{"compound": "MoSi2-type PdTi₂", "system": "Hf_Ti center, sublattice concentration 1/18", "method": "r2SCAN+rVV10", "D(E) averaged from about 0.4 eV below to about 0.4 eV above E_F [states/eV per atom]": 0.679}
{"compound": "half-Heusler BiNiSc(100) surface", "system": "top layer a half layer of Ni, then ScBi, from the bulk band edges", "method": "DFT-r2SCAN", "VBM depth below vacuum [eV]": 3.68}
{"compound": "CuPt₆Ta", "space_group": "P4/mmm, No. 123", "method": "DFT-r2SCAN", "average QTAIM atomic volume of Ta [Å^3]": 11.3, "average QTAIM atomic volume of Pt [Å^3]": 16.4, "average QTAIM atomic volume of Cu [Å^3]": 10.4}
{"compound": "RhSbSe", "space_group": "P213", "system": "N on Se's site, in the growth that favours it most", "method": "r2SCAN with HSE06 band edges", "formation energy at the VBM for charge state +1 [eV]": 3.79, "formation energy at the VBM for charge state 0 [eV]": 3.98, "formation energy at the VBM for charge state -1 [eV]": 4.53}
{"compound": "ZnRh₂La₃", "space_group": "P4/mmm, No. 123", "method": "DFT-r2SCAN", "product of resistivity and electron mean free path along the least favourable axis [×10⁻¹⁶ Ω m²]": 32.4}
{"compound": "GaNa₅Ge₂", "space_group": "P2₁/m, No. 11", "system": "electrons", "method": "HSE06 with spin–orbit coupling", "largest ratio of power factor to scattering time at 300 K [×10¹⁰ W/(m K² s)]": 7.1, "largest ratio of power factor to scattering time at 600 K [×10¹⁰ W/(m K² s)]": 20, "largest ratio of power factor to scattering time at 900 K [×10¹⁰ W/(m K² s)]": 34}
{"compound": "BiNi2BP2O10", "space_group": "P21/m", "method": "r2SCAN+U and HSE06", "maximum polar LO phonon wavenumber [cm⁻¹]": 1192}
{"compound": "AlB2-type TaB2", "space_group": "P6/mmm", "method": "DFT-r2SCAN", "volume [A^3/atom]": 9.1, "lab value": "volume = 8.90 Å³/atom (diffraction)"}